Calculated properties

We ran DFT-r2SCAN on In₃BN₂SbP (space group Cm) and found that its mean distance from the B site to its first shell of neighbours is 1.521 Å.
We ran DFT-r2SCAN on the Nd-Mg compound NdMg₁₂ (space group I4/mmm) and found that its mean on site force constant (Nd) is 52 N/m and its mean on site force constant (Mg) is 56 N/m.
We ran DFT-r2SCAN on MgAu₂HfO₄ (magnesium gold hafnium oxide) (space group C2/c) and found that its volume is 13.5 Å³/atom.
When CsReF₆ (cesium rhenium fluoride) (space group R3̄) is calculated with DFT-PBEsol, the lattice constant a is 8.045 Å, the lattice constant c is 8.049 Å, the density is 4.782 g/cm³, the mean distance to the nearest neighbour is 2.046 Å and the shortest distance between two atoms is 1.893 Å. Experiment gives CsReF6 (R-3) a = 7.853 Å (single crystal, 293 K, single-crystal XRD).
When Sc₆PtSe₂ (scandium platinum selenide) (space group P6̄2m) is calculated with DFT-r2SCAN, the interband ε2 (0.5 eV) is 46, the interband ε2 (0.75 eV) is 36, the interband ε2 (1 eV) is 23, the interband ε2 (1.25 eV) is 34, the interband ε2 (1.5 eV) is 27 and the interband ε2 (2 eV) is 16.
We ran DFT-HSE06 on K₂SrCdP₂ (potassium strontium cadmium phosphide) (space group Pmc2₁) and found that its theoretical least direct gap is 1.31 eV and its theoretical band gap with spin-orbit coupling is 1.31 eV.
When RbYNiCl6 (space group P312) is calculated with r²SCAN+U+rVV10, the net magnetic moment is 0.22 μB/atom.
We ran r²SCAN+rVV10 shifted to the HSE06 gap on Ca₃AlSb₃ (calcium aluminum antimonide) (space group Cmce) and found that its refractive index at long wavelengths is 3.16, its electronic permittivity is 9.98, its refractive index at 589 nm is 3.93, its birefringence at long wavelengths is 0.091, its birefringence at 589 nm is 0.227 and its onset of direct absorption at 1 per μm is 1.54 eV.